Computed values

We ran r2SCAN meta-GGA on CaF₆Sn (space group R3̄) and found that its nearest neighbours (Sn–F) is 1.97 Å and its nearest neighbours (Ca–F) is 2.25 Å.

When FrSc(SeO4)2 (space group P-3) is calculated with r2SCAN meta-GGA, the nearest neighbours (Se–O) is 1.62 Å, the nearest neighbours (Sc–O) is 2.09 Å and the nearest neighbours (Fr–O) is 3.25 Å.

We ran r2SCAN meta-GGA on B₁₆Co₅ (001) (space group Pmma) (B-terminated, with 2 Co, a half layer of B and 2 B beneath) and found that its work function is 5.36 eV.

We ran r2SCAN+rVV10 on a-(SnO₂)₀.₆₆(ZnO)₀.₂₇(HfO₂)₀.₀₇ (remark: a learned potential made the glass; this method failed its lab check; its conductivities tend to be low) and found that its Allen-Feldman thermal conductivity (600 K) is 0.932 W/(m K).

When La2Rh2Ag (space group Immm) is calculated with r2SCAN meta-GGA, the interband ε2 (3 eV) is 19 and the interband ε2 (5 eV) is 7.3.

We ran r2SCAN meta-GGA on Au₁₁BaNi (space group C2/m) and found that its calculated band gap is 0.00 eV.

We ran HSE06 hybrid DFT on Mn₂O₃ (space group C2/c) and found that its sizes of the largest moments within atomic spheres (Mn) is 3.28 μB. As measured, Mn2O3 (Pbca) has an ordered moment of 3.5 μB (for Mn, 2 K, neutron powder diffraction).

When a F-on-O substitution in double perovskite Ba₂O₆SbY is calculated with HSE06 hybrid DFT, the transition level above valence band (+1/-1) is 4.10 eV and the transition level below conduction band (+1/-1) is 1.63 eV.

When O₂Sr (space group Cmcm) (using the CaO₂ cell parameters) is calculated with HSE06+BSE, the binding energy of the lowest direct exciton is 2.589 eV.

We ran r2SCAN meta-GGA on Ga₃InIr₄La₂ (space group P4̄m2) and found that its mean Bader charge (La) is 1.67 e, its mean Bader charge (Ir) is -1.28 e, its mean Bader charge (In) is 0.53 e and its mean Bader charge (Ga) is 0.41 e.

We ran r2SCAN meta-GGA on Bi₂O₇Pt₂ pyrochlore and found that its energy above hull is 11 meV/atom, its cohesive energy is 4.23 eV/atom, its density is 10.79 g/cm³ and its formation energy with spin-orbit coupling is -0.904 eV/atom.

When AsCl₂IZn₃ (space group Pm) is calculated with r2SCAN+rVV10 shifted to the HSE06 gap, the refractive index at 589 nm (at 20° from a) is 2.20, the refractive index at 589 nm (at 15° from c) is 2.33 and the refractive index at 589 nm (along b) is 2.38.

We ran r2SCAN+U on CoMn₂O₅ (space group Pm) and found that its density is 5.18 g/cm³ and its energy above competing phases is 14 meV/atom.

When electrons in AgCuS (space group Cmcm) is calculated with HSE06 with spin–orbit coupling, the Seebeck coefficient at 900 K (doping 1e+18 per cm³) is -656 μV/K, the Seebeck coefficient at 900 K (doping 1e+19 per cm³) is -481 μV/K, the Seebeck coefficient at 900 K (doping 1e+20 per cm³) is -293 μV/K and the Seebeck coefficient at 900 K (doping 1e+21 per cm³) is -124 μV/K.

We ran HSE06 hybrid DFT on Br substituting for S (site 6 of 8) in HfSn2PtS8 (space group P3m1) (1 in 24) and found that its calculated gap between filled and empty levels is 0.000 eV.

When Pa3̄ RuTe₂ (100) covered by Fm3̄m Au (100) is calculated with r2SCAN+rVV10 (remark: this method failed a lab check: work of separation), the work of separation is 1.36 J/m².

When AlAu₄Y₅ (space group P4/mmm) is calculated with GGA-PBEsol, the density of states within about 0.2 eV of the Fermi level is 0.590 states/eV per atom.

We ran r2SCAN meta-GGA on RaCa6O(PO4)4 (space group R-3m) and found that its electrons per atom (filled shells, P 3p) is 1.0, its band centre from the valence band top (filled shells, P 3p) is -5.57 eV, its electrons per atom (filled shells, O 2p) is 5.2 and its band centre from the valence band top (filled shells, O 2p) is -3.16 eV.

We ran r2SCAN meta-GGA on Pd₆SbTi (space group P4/mmm) and found that its volume is 15.5 Å³ per atom.

When Ge₃IrLa (space group I4mm) is calculated with r2SCAN meta-GGA, the mean Bader charge (La) is 1.60 e, the mean Bader charge (Ir) is -1.25 e and the mean Bader charge (Ge) is -0.12 e.

When MgNiTi2O6 (space group R3) is calculated with r2SCAN+U, the electron mass (in the ab plane) is 6.9 m_e and the electron mass (along c) is 24 m_e.

We ran r2SCAN with HSE06 band edges on Rh vacancy in Ti2Rh2SbAs (space group Pm) (site 1a at 0.24 0 1.0) (remark: further charges may be stable) and found that its unpaired electrons (charge +1) is 0.00, its unpaired electrons (charge 0) is 1 and its unpaired electrons (charge -1) is 2.

When monolayer In2Se3-up stacked on monolayer PbI₂ is calculated with HSE06 with r2SCAN's spin-orbit shift, the calculated lower sheet's gap is 2.54 eV and the calculated upper sheet's gap is 1.50 eV.

We ran r2SCAN meta-GGA on AgCd₂Zn (space group P4mm) (using the Au₂AgZn cell parameters) and found that its calculated band gap is 0.00 eV.

We ran GGA-PBEsol on L10 MnPd (space group P4/mmm) and found that its largest spin polarisation along any direction of a current that phonons alone scatter is 0.00 %, its size of the mean spin polarisation of a current that phonons alone scatter is 0.00 % and its phonon-limited resistivity at 300 K along the best direction is 11.54 μΩ cm.

We ran GGA-PBEsol on GeK₂MoN₄ (space group I4̄) and found that its lowest optical phonon at the zone centre (negative if imaginary) is 78.51 cm⁻¹, its mean electronic relative permittivity is 5.378, its long-wavelength refractive index (mean over directions) is 2.319 and its birefringence (extraordinary less ordinary index) is -0.056.

We ran r2SCAN+rVV10 on BaCa₂Se₄Zn (space group Cmcm) and found that its percent change of axes for 1 percent of volume (a) is 0.29, its percent change of axes for 1 percent of volume (b) is 0.32 and its percent change of axes for 1 percent of volume (c) is 0.40.

We ran r2SCAN meta-GGA on LiNPaS (space group R3̄m) and found that its quadrupole coupling size (N) is 0.028 MHz, its highest NQR line (N) is 0.021 MHz, its field gradient Vzz (S) is 0.88 ×10²¹ V/m², its field gradient's asymmetry (S) is 0.00, its quadrupole coupling size (S) is 1.47 MHz and its highest NQR line (S) is 0.736 MHz.

We ran r2SCAN+rVV10 on BaRhSb₂ (space group Cmcm) (remark: metallic, and in good metals electrons carry most of the heat) and found that its bulk over shear modulus is 2.19, its longitudinal sound speed is 3.87 km/s, its transverse sound speed is 2.06 km/s, its mean sound speed is 2.30 km/s, its Debye temperature is 229 K and its minimum lattice thermal conductivity is 0.49 W/(m K).

We ran r2SCAN with HSE06 band edges on a Nb-on-Ti substitution in GeO₁₄Ti₃Y₄ (space group R3̄m) and found that its emission width at 300 K (hole capture at charge 0) is 0.63 eV.

We ran r2SCAN meta-GGA on LaSc4Ga5 (space group P4/mmm) and found that its volume is 20.1 Å³ per atom.

We ran r2SCAN meta-GGA on TbPdSb2 (space group P4/nmm) and found that its density is 8.97 g/cm³, its energy above competing phases is 68 meV/atom and its states at Fermi level is 0.54 per eV per atom.